First-principles data

We ran HSE06 hybrid DFT on Bi1 Cu1 Ir1 O5 in Cc, no. 9 and found that its computed direct band gap is 1.02 eV. When Cd1 O6 Sr2 Te1 in Fm-3m, no. 225 (on the lattice of Ba2CdTeO6) is calculated with r2SCAN0, the computed Eg (direct) is 3.992 eV. When unstrained Cd1 O6 Sr2 Te1 (P21/c) is measured, the band gap is 3.8 eV (powder, diffuse reflectance). When Cu3 O6 V1 in Cmc2_1, no. 36 is calculated with r2SCAN meta-GGA, the hydrostatic pressure coefficient of the energy gap is -21.5 meV/GPa, the computed hydrostatic deformation potential of the gap (dE_g/dlnV) is 1.04 eV, the computed derivative of the smallest direct gap with respect to ln V is 0.62 eV, the normalized volume derivative of the magnetic moment, (V/M)(dM/dV) is 0.10 and the bulk modulus B is 48.5 GPa. When ordered CuCNSe0.5S0.5 in P3m1, no. 156 (1 + 1 superlattice) is calculated with B1WC, the computed energy band gap is 2.98 eV. When the 193Ir Mössbauer spectrum of Y3Mg3Ir2Ga in P-62m is calculated with r2SCAN meta-GGA, the Ir Mössbauer isomer shift with respect to iridium metal is 1.92 mm/s. We ran DFT (PBEsol) on Bi1 Cu6 Sn1 in P-6m2, no. 187 and found that its average volume per atom is 14.7 Å^3/atom. We ran r2SCAN meta-GGA on B2 YMg in Pm-3m and found that its yttrium phonon band centre is 104 cm-1 and its magnesium phonon band centre is 196 cm-1. When Si7C in Pm (+1% biaxial strain in the (100) plane) is calculated with DFT-LDA, the computed energy band gap is 0.00 eV. When the (110) surface of BaCdSnTe4 in Ama2 is calculated with r2SCAN+rVV10, the surface energy σ is 0.34 J m-2. When Mg2 Pd2 Sn2 Sr1 in R-3m, no. 166 is calculated with r2SCAN meta-GGA, the ε1 at 633 nm is -5.5 and the imaginary part of the relative permittivity at 633 nm is 5.6. We ran r2SCAN+rVV10 on Hf1 Sc1 Te4 in P2/m, no. 10 and found that its stiffness coefficient c46 is -4.0 GPa. We ran rev-vdW-DF2 on ordered MoS0.5Se0.5Te in P3m1, no. 156 and found that its G_Hill is 32.81 GPa, its polycrystalline Young's modulus (Hill) is 79.49 GPa, its elastic stiffness c11 is 158.2 GPa, its elastic stiffness c12 is 36.75 GPa and its elastic stiffness c13 is 11.66 GPa. When Tl2Ta2O7 in Fd-3m is calculated with r2SCAN meta-GGA, the CIELAB lightness L* is 46, the a* value is -1, the CIELAB b* is -16 and the C* (CIELAB color) is 16. We ran PET-OMat-S (machine-learned potential) on Ba1 P1 Rb1 in F-43m, no. 216 and found that its incompressibility is 24 GPa. We ran r2SCAN+U on Ir1 Mn1 O6 Ti1 in P2_1/c, no. 14 (remark: the magnetic order is undecided) and found that its maximum on-site magnetic moment is 2.84 μB, its magnetization is 0.00 T, its magnitude of the spin polarisation P at the Fermi energy is 8 % and its energy change from FM to the most stable non-FM ordering is -8 meV per magnetic atom. We ran r2SCAN meta-GGA on C40 TaGe2 and found that its DOS at the Fermi level is 0.39 per eV per atom. When Cu2SnTe3(121) [Imm2] on top of Ru(0001) [P6_3/mmc], coincidence cell 2 is calculated with r2SCAN+rVV10, the work of separation W_sep is 2.45 J m-2, the shortest film–substrate distance is 2.54 Å and the work function difference (Cu2SnTe3 minus Ru) is -0.254 eV. We ran r2SCAN meta-GGA on LaMgCuAg in F-43m and found that its volume-normalised absorption cross-section of a small spherical particle in water over 400–700 nm is 24 μm²/μm³ and its volume-normalised absorption cross-section of a small spherical particle in water over 700–1350 nm is 6.6 μm²/μm³. We ran r2SCAN meta-GGA on CaCuP in P63/mmc and found that its CIELAB lightness L* is 75, its a* value is 1, its CIELAB b* is 0.00 and its C* (CIELAB color) is 1. When F8 Hg2 Mn1 in C2/m, no. 12 is calculated with r2SCAN + spin-orbit coupling, the net spin magnetization is 0.24 T. We ran GFN1-xTB (tight binding) on Se1 Zr3 in Cmcm, no. 63 (+4.5% uniaxial strain along [010]) and found that its computed energy band gap is 0.00 eV. When ordered SrGa0.5Al1.5 in Pmm2, no. 25 is calculated with r2SCAN meta-GGA, the Sr 4d contribution to N(EF) in states per eV per Sr atom is 0.43, the Ga 4s contribution to N(EF) in states per eV per Ga atom is 0.005, the Ga 4p contribution to N(EF) in states per eV per Ga atom is 0.42 and the Al 3p contribution to N(EF) in states per eV per Al atom is 0.45. When H6 Ir1 K2 Li1 in P-3m1, no. 164 is calculated with r2SCAN meta-GGA, the ⟨q_Bader⟩(K) is 0.83 e, the ⟨q_Bader⟩(Li) is 0.87 e, the ⟨q_Bader⟩(Ir) is 0.01 e and the ⟨q_Bader⟩(H) is -0.42 e. When Cs1 Mn1 P2 Se7 in C2, no. 5 is calculated with HSE06 hybrid DFT, the computed spin-resolved band gap (one channel) is 2.25 eV.